Task: estimate the r2SCAN+rVV10 with HSE06 band edges result for the NbIr(101) [P4/mmm]/InGaO3(0001) [P6_3/mmc] interface (remark: this method failed a lab check: a barrier's change between two metals on one substrate).
Answer: electron injection barrier -0.326 eV and hole injection barrier 3.62 eV

Measurements on LuTaO4 (P2/c) find a volume of 11.92 Å³/atom (diffraction).
Task: estimate the DFT (r2SCAN) result for LuTaO4 in Cmc2_1.
Answer: atomic volume 13.1 Å³/atom

In experiments on Co0.75Mn0.25 (alloy, Fm-3m), the saturation moment per atom is 0.5 μB (magnetisation).
Task: estimate the DFT (r2SCAN) result for MnCo3 in P-6m2.
Answer: magnetization M 2.20 μ_B/atom

Task: estimate the DFT (r2SCAN) result for KBeSb in P-6m2.
Answer: lowest zone-center optical phonon frequency (negative if imaginary) 95.53 cm⁻¹, orientation-averaged phonon thermal conductivity at 300 K 8.948 W m-1 K-1, in-plane (⊥ c) lattice thermal conductivity at 300 K 12.37 W m-1 K-1, c-axis κ_lat at 300 K 2.096 W m-1 K-1 and isotropic average of the lattice thermal conductivity tensor at 300 K in the absence of isotopic disorder 9.113 W m-1 K-1

Task: estimate the DFT (r2SCAN) result for CaZr(BO3)2 in R-3 (T = 600 K).
Answer: κL along a 4.1 W m-1 K-1, b-axis lattice thermal conductivity 4.1 W m-1 K-1 and lattice thermal conductivity κl in the c direction 2.6 W m-1 K-1

Task: estimate the DFT (r2SCAN) result for KTaO3 in Pm-3m (+2.4% uniaxial strain along [001], other dimensions held).
Answer: total energy per atom referenced to zero strain 9.697 meV per atom and axial stress under uniaxial loading (tensile positive) 9.767 GPa

Task: estimate the DFT (r2SCAN) result for delafossite YCuO2 in R-3m.
Answer: pressure coefficient of the band gap dE_g/dP 0.3 meV/GPa, calculated bandgap volume deformation potential αV -0.04 eV, calculated volume deformation potential of the minimum direct band gap -0.02 eV and bulk modulus 124 GPa

Task: estimate the AM05 result for Ti4RhAu3 in I4/mmm.
Answer: D(E) averaged from about 0.2 eV below to about 0.2 eV above EF 1.104 states/eV per atom